DFT results

L12 Fe₃Ga by r²SCAN+rVV10 -> cell volume per atom 11.9 Å³ per atom; vs experiment: volume = 12.45 Å³/atom (diffraction)
Sc₂Ir₂B (space group Pmmm, No. 47) by r2SCAN meta-GGA -> cell volume per atom 15.7 Å³ per atom
Heusler MnFe₂Ga by OFR2 (remark: not the ground state) -> cell volume per atom 11.0 Å³ per atom
Ba₃ZrRu₂O₉ (space group P6₃/mmc, No. 194) by r2SCAN meta-GGA -> cell volume per atom 13.9 Å³ per atom; vs experiment: volume = 13.76 Å³/atom (diffraction)